Measured properties

compound	unit cell volume (lab-measured) [Å³]
DyAsO4 (zircon, I41/amd, Z = 4)	315.9
Ba6Na2V2Ru2O17 (P63/mmc, Z = 2, diffraction)	878.2
KEuPSe4 (P21/m, 14 atoms per cell, 173 K, diffraction)	410.2
U6Co (U6Mn type, I4/mcm, Z = 4)	559.2